When the (201) surface of TlPrMo2O8 [P4/nnc] (ending in O (out of Mo2O2) over O, half a plane of Mo2O2, O, TlPrO2, O, O, Mo2O (out of Mo2O2) and O) is calculated with r²SCAN (remark: 4f levels left out), the computed E_gap at the surface is 3.82 eV. When Ba₄Cu₁₁Te₈S₂ [Pm] is calculated with r²SCAN, the product of resistivity and electron mean free path along the least favourable axis is 421 ×10⁻¹⁶ Ω m². We ran r²SCAN+rVV10 shifted to the HSE06 gap on K₃La₂DyTe₆ [C2/m] and found that its n(589 nm, E ⊥ ab) is 2.56, its n (E ∥ b, λ = 589 nm) is 2.83 and its index of refraction for a-polarized light (589 nm) is 2.84. We ran r²SCAN+rVV10 on Sr₂CaP₄ [Fdd2] (temp. 600 K) and found that its lattice thermal conductivity (κ_l) along [100] is 1.2 W m⁻¹ K⁻¹, its lattice thermal conductivity along [010] is 0.95 W m⁻¹ K⁻¹ and its c-axis phonon thermal conductivity k_ph is 1.3 W m⁻¹ K⁻¹. We ran LDA on FeCoNi [I4mm] and found that its magnetic moment is 1.54 μ_B/atom. Experiment gives Fe0.3333Co0.3333Ni0.3333 (alloy, Fm-3m) a saturation moment per atom of 1.7 μB (5 K, SQUID magnetometry). When RbMgAuSe2 [Cmme] is calculated with r²SCAN+rVV10, the energy spacing of the two uppermost valence bands is 0.14 eV. We ran r²SCAN+rVV10 on Ba2Bi2S5 [C2/m] and found that its per-axis rms displacement of Ba atoms from equilibrium at 298 K is 0.120 Å, its per-axis rms displacement of Bi atoms from equilibrium at 298 K is 0.111 Å and its per-axis rms displacement of S atoms from equilibrium at 298 K is 0.122 Å. When Ti₂Ni₂GaBi [I4̄2d] (temp. 300 K) is calculated with r²SCAN, the intragranular κ_lat along the a axis (grain size 100 nm) is 4.8 W m⁻¹ K⁻¹, the b-axis κ_ph within one 100 nm crystallite is 4.8 W m⁻¹ K⁻¹ and the lattice contribution to the thermal conductivity along c within one grain of size 100 nm is 3.9 W m⁻¹ K⁻¹. When TiAl(101) on top of rock salt-structured NbN(001) is calculated with r²SCAN+rVV10 (remark: this method failed its lab check), the ideal work of separation is 2.49 J m-2, the work of adhesion (lesser of the work of separation and twice the metal surface energy) is 2.49 J m-2 and the angle of contact is 77 degrees. When BaPb₂(CO₃)₂F₂ [R3̄m] is calculated with r²SCAN+rVV10 shifted to the HSE06 gap, the direct absorption onset at α = 1 μm⁻¹ is 5.45 eV, the computed offset of the absorption onset above the band gap is 0.02 eV, the direct absorption onset at α = 10 μm⁻¹ is 5.45 eV, the α at 589 nm (direct transitions only) is 0.00 per μm and the ideal PCE at 0.5 μm absorber thickness (direct transitions only) is 0.0 %. When a germanium-on-arsenic substitution in K₃AlAs₂ [P1̄] (2i site, fractional coordinates 0.3, 0.66, 0.81, growth regime where this defect forms most readily) is calculated with r²SCAN+rVV10 with HSE06 band edges (remark: further charges may be stable), the E_form at the VBM (q = +1) is 1.22 eV, the E_form at the VBM (q = 0) is 0.70 eV and the E_form at the VBM (q = -1) is 1.45 eV. We ran HSE06 + SOC on holes in Sb2OTe2 [C2/m] and found that its Seebeck coefficient α for a doping density of 1e+18/cm³ at 300 K is 554 μV/K, its Seebeck coefficient α for a doping density of 1e+19/cm³ at 300 K is 366 μV/K, its Seebeck coefficient α for a doping density of 1e+20/cm³ at 300 K is 189 μV/K and its Seebeck coefficient α for a doping density of 1e+21/cm³ at 300 K is 41 μV/K. When La2MgPdO6 [P21/c] is calculated with r²SCAN, the bulk modulus divided by modulus of rigidity is 2.01, the speed of longitudinal sound waves is 6.12 km s⁻¹, the transverse wave speed c_T is 3.35 km s⁻¹, the average sound speed v_avg is 3.73 km s⁻¹, the Θ_D is 481 K and the κ_L,min is 1.3 W m⁻¹ K⁻¹. We ran r²SCAN on Er₂CoGa₈ [P4/mmm] and found that its rigidity modulus is 53.3 GPa, its E is 133 GPa, its Poisson's ratio ν is 0.25, its volumetric mass density is 8.29 g/cm3, its bulk modulus −V(∂P/∂V) is 88.7 GPa and its A^U is 0.07. When Cu4MnFe3In8O20 [Pmm2] is calculated with r²SCAN+U, the volumetric mass density is 6.24 g/cm3 and the energy above the convex hull of competing phases is 11 meV/atom. When BaCo(PO₄)₂ [C2/m] is calculated with r²SCAN+U, the electric field gradient V_zz at Ba is -14.0 ×10²¹ V/m², the Ba-site field-gradient asymmetry parameter is 0.31, the magnitude of e²qQ/h at the Ba site is 79.9 MHz, the position of the highest-frequency peak in the barium NQR spectrum is 40.6 MHz, the electric field gradient V_zz at Co is -11.6 ×10²¹ V/m² and the Co-site field-gradient asymmetry parameter is 0.19.